Computed values

Formula & Symmetry & System & Functional & Remark & Result & experimental value \\
\hline
Al$_4$Sb$_3$As & #166 & 6 GPa & HSE & - & DOS near E$_F$ (about ±0.2 eV) 0.329 states/eV per atom & - \\
cubic antiperovskite Mg$_3$SbN & - & - & r²SCAN & - & computed E$_{gap}$ 1.22 eV & Mg3SbN (Pm-3m): smallest direct gap 1.3 eV (film, 295 K, optical absorption onset) \\
alpha-Mn$_2$SiO$_4$ & - & - & r²SCAN & - & volumetric mass density 4.17 g/cm^3; energy relative to competing phases -12 meV atom⁻¹; cohesive energy per atom 5.63 eV/atom & density 4.04 g/cm³ (olivine) \\
CdNa$_2$GeF$_8$ & #65 & - & r²SCAN & - & E$_{form}$ -2.76 eV/atom & - \\
TiScP & #129 & - & r²SCAN & the magnetic order is undecided & net magnetic moment μ 0.15 μB/atom & - \\
Mo$_{11}$Zn$_{12}$SeO$_{48}$ & #5 & - & r2SCANh & - & atomic volume 10.8 Å3/atom & - \\
antipolar orthorhombic ZrO$_2$ & - & (121) slab, terminated by O over 4 O, from the bulk band edges & HSE & - & surface ionization energy 8.13 eV & - \\
MoBa$_3$OSe$_4$ & #62 & - & r²SCAN & - & computed E$_{gap}$ 0.94 eV & - \\
Mg9Ag11Al4 & Cmmm & - & r²SCAN & - & atomic volume 17.9 Å3/atom & - \\
PdLaSb & #194 & - & r2SCAN+rVV10 & - & electric field gradient V$_{zz}$ at La -0.38 ×10²¹ V/m²; EFG asymmetry parameter η at the La site 0.00; La quadrupolar coupling magnitude 1.91 MHz; highest NQR transition frequency for La 0.409 MHz; electric field gradient V$_{zz}$ at Sb -9.43 ×10²¹ V/m²; EFG asymmetry parameter η at the Sb site 0.00 & - \\
SiSSe & #46 & -1% isotropic strain within the (010) plane & rVV10 & doubtful: it relaxed to a cell whose proportions differ from the given one's by over 8%; without LO-TO splitting & highest-frequency Γ mode without LO–TO splitting 555 cm-1 & - \\
AlZrPt$_2$ & #194 & (10-11) slab, terminated by Zr over Pt & r²SCAN & - & work function 3.59 eV & - \\
rutile (TiO$_2$) & - & - & r²SCAN & - & lattice parameter along the a axis 4.597 angstrom; c-axis length 2.954 angstrom; volumetric mass density 4.250 g/cm^3; average nearest-neighbor distance 1.948 angstrom & a = 4.589, c = 2.956 Å (rutile, powder, XRD Rietveld), density 4.2 g/cm³ (rutile) \\
GaYCa & #194 & - & r²SCAN & - & electric field gradient V$_{zz}$ at Ga 2.54 ×10²¹ V/m²; EFG asymmetry parameter η at the Ga site 0.00; Ga quadrupolar coupling magnitude 10.5 MHz; highest NQR transition frequency for Ga 5.25 MHz & - \\
Sc$_2$YSe$_4$ & #10 & - & r²SCAN & - & Bader volume averaged over Y sites 15.3 Å^3; Bader volume averaged over Sc sites 11.0 Å^3; Bader volume averaged over Se sites 33.3 Å^3 & - \\
CuCs$_2$Br$_7$ & #139 & - & r2SCAN+rVV10 & - & K/μ 2.13; longitudinal wave velocity 2.50 km s⁻¹; sound velocity v$_T$ (shear mode) 1.34 km s⁻¹; Debye sound velocity v$_D$ 1.50 km s⁻¹; Debye temperature (Θ$_D$) 138 K; minimum lattice contribution to the thermal conductivity 0.28 W/m-K & - \\
Ge$_2$S$_3$H$_2$ & #148 & -0.75% isotropic strain within the (0001) plane & r2SCAN+D3(BJ) & - & atomic volume 20.2 Å3/atom & - \\
MnMg$_2$CaS$_4$ & #139 & - & r²SCAN & - & computed volume deformation potential of the minimum direct band gap 2.81 eV; slope of ln(magnetic moment) vs. ln(volume) 0.13; K 74.1 GPa & - \\
Al2B5 & C2/m & spin-orbit: if heavy & r2SCAN with the coupling to phonons & - & γ (r2SCAN, with SOC correction if any) 3.37 mJ/(mol K²) & - \\
ternary skutterudite Co$_2$Ge$_3$Te$_3$ & - & - & r²SCAN & - & E$_{hull}$ 0.0 meV atom⁻¹; cohesive energy per atom 3.63 eV/atom; volumetric mass density 7.20 g/cm^3; formation energy with SOC -0.141 eV/atom & - \\
TaHf$_3$S$_6$Se$_2$ & #12 & - & HSE06+D3(BJ) & - & atomic volume 20.8 Å3/atom & - \\
double perovskite MgLa$_2$GeO$_6$ & - & - & r²SCAN & - & energy separation ΔE to the next valence band 0.12 eV & - \\
MgPd2Sb2 & Pmmn & - & r²SCAN & - & Fermi-level density of states 0.50 per eV per atom & - \\
Ga$_5$Ir$_6$Mg & #65 & - & r²SCAN & - & abs. cross section per particle volume (small sphere in water, 400–700 nm) 14 μm²/μm³; abs. cross section per particle volume (small sphere in water, 700–1350 nm) 6.0 μm²/μm³ & - \\